r²SCAN run on CNiRu₂Y (space group P4/mmm) finished: R at λ = 450 nm = 47 %, R at λ = 550 nm = 50 %, R at λ = 633 nm = 51 %, R at λ = 650 nm = 51 %
r²SCAN run on Mg2PN3 (space group Cmc21), +2% biaxial strain in the (100) plane finished: a-axis lattice constant = 9.592 Å, cell parameter along the b axis = 5.758 Å, unit cell dimension c = 4.785 Å, density = 3.056 g/cc, average nearest-neighbor distance = 1.781 Å, minimum first-shell distance around N = 1.618 Å; vs experiment: Mg2PN3 (Cmc21): a = 9.705 Å (powder X-ray diffraction, on the paper's own axes)
HSE06 run on Cl₃MoS (space group C2/c) finished: size of the largest magnetic moment inside any molybdenum atomic sphere = 1.16 Bohr magnetons
r2SCAN+U+rVV10 run on Cl₁₂Tl₅V₃ (space group P6̄2m) finished: incompressibility = 29 GPa
r²SCAN run on InRh₃V₂ (space group P4/mmm) finished: density of states at the Fermi level = 0.60 per eV per atom
r²SCAN run on B₂LaRu₃(0001) surface (space group P6/mmm), terminated by a half layer of Ru, with LaB₂ beneath finished: mean tensile surface stress (τ11 + τ22)/2 = 0.2 N/m
r²SCAN run on CuGaMnPt (space group F4̄3m) finished: calculated Eg^SOC = 0.00 eV
HSE06 run on Mg₃MoN₄ (space group Pmn2₁), Nb_Mo (remark: further charges may be stable) finished: (3+/0) transition level above the valence band = 0.50 eV, (3+/0) transition level below the conduction band = 3.76 eV, (0/1−) acceptor level above the valence band = 0.67 eV, (0/1−) acceptor level below the conduction band = 3.58 eV
HSE06 run on In3Ga2P3Sb2 (space group R3m), +3% uniaxial strain along [1-100], other dimensions held finished: strain energy = 6.583 meV/atom, σ (uniaxial, tension positive) = 2.574 GPa
r2SCAN+rVV10 run on cubic lithium(110)/cubic actinium(111) interface, fit 3 finished: ideal work of separation (W_sep) = 1.14 J/m², closest atomic contact across the interface = 3.25 Å, contact potential difference V_CPD = 0.0975 eV
r²SCAN run on CaIn₆Mg₆ (space group Immm) finished: ρ × λ (worst axis) = 24.6 ×10⁻¹⁶ Ω m²
r2SCAN with HSE06 band edges run on Fe₂MoP₁₂ (space group Pbcn), Hᵢ, optimal growth conditions for forming the defect finished: defect formation energy E^f for a mid-gap Fermi level = 1.30 eV